DFT results

* hcp Hf: PBEsol lattice parameter along the a axis 3.160 Å, cell parameter along the c axis 5.001 Å, theoretical density 13.71 g/cm3, mean NN distance 3.095 Å [experiment: a = 3.2, c = 5.06 Å (hcp, 293 K), density 13.3 g/cm³ (α)]
* CaPt8Be4 (space group I4/mmm): PBE theoretical density 14.72 g/cm3, atomization energy per atom 5.25 eV atom⁻¹, N(E_F) 0.48 per eV per atom
* Li5BiO5 (lithium bismuth oxide) (space group C2/m, monoclinic): r2SCAN DOS effective mass of electrons m_de 0.59 m0, lightest principal electron mass 0.51 m0, largest principal value of the conduction-band effective mass tensor 0.83 m0, splitting between the lowest and next conduction bands at the conduction band minimum 3.24 eV, hole DOS mass 2.43 m0, lowest hole effective mass in any crystal direction 0.61 m0
* CaRhF5 (calcium rhodium fluoride) (space group C2/c, monoclinic): r2SCAN theoretical VBM–CBM gap 1.28 eV
* 2H-SnS2 (space group P-3m1, trigonal), P = 6 GPa: PET-OMat-S+D3(BJ) (machine-learned potential) lowest optical phonon frequency at Γ (imaginary shown as negative) 222.4 cm^-1
* Fe3O2F5 (space group C2), transition: Néel: r2SCAN linear response Curie-Weiss temperature from linear response -1046 K, magnon bandwidth from linear-response theory 127 meV, spin-wave velocity (linear response) 31.6 km s⁻¹
* Cs3HgCl5 (cesium mercury chloride) (space group I4/mcm, tetragonal): r2SCAN E_f -1.81 eV atom⁻¹
* MoTe2 (molybdenum telluride), nanosheet, bilayer, 0° twist, Te atop Te: rev-vdW-DF2 lattice parameter along the a axis 3.529 Å, mean NN distance 2.729 Å, thickness d from the bottommost to the topmost atom 11.43 Å, vertical separation of the two layer centers 7.803 Å
* WMoO6 (tungsten molybdenum oxide) (space group Pc, monoclinic): r2SCAN+rVV10 energy relative to the most stable decomposition products 8 meV per atom
* Ba2H3PO4(HPO3)2 (space group P1, triclinic): r2SCAN E_f -2.13 eV atom⁻¹
* CaFCl (space group P4/nmm), -0.75% biaxial strain in the (001) plane: LDA static k value 9.1
* RhOF (space group P42/m): DD-r2SCANH with spin-orbit coupling difference between the lowest direct and fundamental band gaps (E_dir − E_g) in DD-r2SCANH 0.10 eV
* Na3AgCl4 (sodium silver chloride) (space group Pm-3m, cubic): r2SCAN V/N 21.8 A^3/atom
* AlBNP (space group R3m, rhombohedral), under +3% shear between [1-100] and [0001]: PBEsol on HSE06 bands with spin–orbit coupling (remark: doubtful) hole mobility at 300 K averaged over x, y and z 170.2 cm²/(V s)
* SnSiGe2 (space group P3m1, trigonal), ε_[1-100] = +1.5%, uniaxial: PBE theoretical VBM–CBM gap 0.00 eV
* K (space group Im-3m): rSCAN V/N 76.9 A^3/atom [experiment: volume 75.62 Å³/atom (diffraction)]
* Sr4Sn2BiSbP4 (space group I4mm): PET-OMat-S (machine-learned potential) Voigt–Reuss–Hill shear modulus 20.37 GPa, Hill-averaged Young's modulus 52.39 GPa, highest phonon frequency at q = 0 for the cell used in the calculation 337.9 cm^-1, ΔE_mix vs. P4mm Sr2SnBiP2 and P4mm Sr2SnSbP2 0.923 meV per atom
* V3S2 (vanadium sulfide) (space group R32, rhombohedral), fixed Ni3S2 cell: LDA average DOS within approximately ±0.2 eV of the Fermi level 1.094 states/eV per atom
* PbAl2O4 (lead aluminum oxide) (space group Ama2, orthorhombic): HSE06 with spin-orbit coupling overall single-axis fraction of the CBM spin texture (HSE06) 61 %, E_g^dir − E_g (HSE06+SOC) 0.00 eV, valley splitting at the valence band maximum (HSE06) 0.000 meV
* Hf3ZrN4 (space group P-6m2): PBEsol lattice parameter along the a axis 3.136 Å, cell parameter along the c axis 10.81 Å, theoretical density 12.31 g/cm3, mean NN distance 2.255 Å
* Ir6Sn5B2 (iridium tin boride) (space group P-62m, hexagonal): PBE theoretical density 13.35 g/cm3, energy relative to the most stable decomposition products -6 meV per atom, atomization energy per atom 5.83 eV atom⁻¹, N(E_F) 0.23 per eV per atom
* CaMnCoGe2 (calcium manganese cobalt germanide) (space group P4/mmm, tetragonal): r2SCAN theoretical density 5.73 g/cm3, energy relative to the most stable decomposition products 30 meV per atom, atomization energy per atom 4.00 eV atom⁻¹, N(E_F) 0.38 per eV per atom
* Sc3PbB (scandium lead boride) (space group Pm-3m, cubic): PBE theoretical density 5.71 g/cm3, energy relative to the most stable decomposition products -21 meV per atom, atomization energy per atom 4.84 eV atom⁻¹, N(E_F) 0.28 per eV per atom
* B2 PdCu, P = 10 GPa: PBEsol ⟨v_F⟩ 3.765 10⁵ m/s, Drude plasma energy ħω_p averaged over directions 6.223 eV, directionally averaged resistivity–mean free path product 8.014 10⁻¹⁶ Ω m²
* TiW2TaSi4 (titanium tungsten tantalum silicide) (space group Pmm2, orthorhombic): SevenNet-l3i5 (machine-learned potential) E_f -0.29 eV atom⁻¹
* argutite (GeO2), -1.5% biaxial strain parallel to (001): PBEsol single-crystal elastic constant C33 529.1 GPa, single-crystal elastic constant C44 153.1 GPa, strain energy per atom 5.253 meV per atom, mean in-plane stress (negative in compression) -5.871 GPa, Poisson's ratio (Hill) 0.274, longitudinal wave speed c_L in a polycrystal 8.379 km s⁻¹ [experiment: unstrained GeO2 (rutile structure, P42/mnm): C33 599.4 GPa (298 K), C44 161.5 GPa (298 K); unstrained GeO2 (rutile, P42/mnm): Poisson's ratio 0.256 (293 K, Hill average of single-crystal elastic constants, ultrasonic pulse), longitudinal speed of sound 8.56 km/s (298 K)]
* zincblende InP: HSEsol V/N 25.1 A^3/atom [experiment: volume 25.03 Å³/atom (diffraction)]
* Hf2ZrNb2S10 (space group Cm), sheet, 1 layer: r2SCAN+D3(BJ) cleaving energy 0.39 J/m²
* KYO2 (potassium yttrium oxide) (space group R-3m, rhombohedral): PBE V/N 16.4 A^3/atom
* InF (indium fluoride) (space group Fddd, orthorhombic): r2SCAN+rVV10 magnetization M 0.00 μB/atom
* Zn2HfTiN4 (zinc hafnium titanium nitride) (space group Pmn21, orthorhombic): HSE06+D3 theoretical VBM–CBM gap 2.47 eV
* intermetallic CoCuBe2 (space group I4/mmm, tetragonal): isotropic Eliashberg theory in r2SCAN T_c (iso. Eliashberg, r2SCAN) 0.0 K